| compound | space group | case | functional | result | expt. |
|---|---|---|---|---|---|
| ZrNbFe2Co2Ga2(1 0 2) slab | P-4m2 | - | r2SCAN+rVV10 | surface energy per unit area 2.54 J m⁻² | - |
| BaPd(PO4)2 | C2/m | holes | HSE06 with spin–orbit coupling | S at carrier concentration 1e+18 cm⁻³ and T = 300 K 703 uV/K; S at carrier concentration 1e+19 cm⁻³ and T = 300 K 504 uV/K; S at carrier concentration 1e+20 cm⁻³ and T = 300 K 306 uV/K; S at carrier concentration 1e+21 cm⁻³ and T = 300 K 108 uV/K | - |
| SrIn4Se7 | Pmn21 | - | r2SCAN with spin–orbit coupling | r2SCAN+SOC band gap 1.67 eV | - |
| AlPS4 (aluminum thiophosphate) | I-4 | +0.5% biaxial strain parallel to (001) | OFR2 | mean atomic volume 22.1 Å^3/atom | unstrained AlPS4 (P222): volume = 23.99 Å³/atom (diffraction) |
| Sc2NbCo2 | Immm | - | r2SCAN | enthalpy of formation -0.11 eV atom⁻¹ | - |
| Na2YSbO4 | P2/m | - | optB86b-vdW | CBM effective mass 0.45 m0 | - |
| CaMnF6 | R-3 | - | Boltzmann equation in the hybrid HSE06 | average phonon linewidth-to-frequency ratio at room temperature from the Boltzmann transport equation with HSE06 12.72 % | - |
| Y3Au4 | R-3 | - | r2SCAN | modulus of rigidity 31.6 GPa; Young's modulus of elasticity 85.4 GPa; Poisson's ratio σ 0.35; crystallographic density Dx 11.2 g/cm3; K 96.1 GPa; AU 0.04 | - |